1. B2MnW2 [Immm, #71]: r2SCAN meta-GGA cell volume per atom 10.5 Å^3/atom [measured: B2MnW2 (P4/mbm): volume 10.58 Å³/atom (diffraction)]
2. Pd7InSn2 [I4/mmm]: r2SCAN meta-GGA cell volume per atom 17.9 Å^3/atom
3. AgInLaPd [R3m, #160]: r2SCAN meta-GGA cell volume per atom 23.5 Å^3/atom
4. O5PdZn4 [P2/m, #10]: r2SCAN meta-GGA cell volume per atom 11.9 Å^3/atom
5. KLuO2 [R-3m, #166]: B3LYP cell volume per atom 15.8 Å^3/atom
6. HfTaZn4 [F-43m]: r2SCAN meta-GGA cell volume per atom 15.3 Å^3/atom
7. Ge2IrRhV2 [Pm, #6]: r2SCAN meta-GGA cell volume per atom 16.1 Å^3/atom
8. NiV4 [C2/m, #12]: HSE06 hybrid DFT cell volume per atom 12.4 Å^3/atom
9. CdPb4Te5 [I4/mmm, #139], (001)-plane biaxial strain: +1%: r2SCAN meta-GGA cell volume per atom 34.2 Å^3/atom
10. Ca2Au3Ga [R-3m]: SevenNet-l3i5 (machine-learned potential) cell volume per atom 21.4 Å^3/atom
11. La2Ir2Cu [Immm]: r2SCAN meta-GGA cell volume per atom 21.4 Å^3/atom
12. AsB5P2Sb2 [R3m, #160]: DFT (PBEsol) cell volume per atom 14.4 Å^3/atom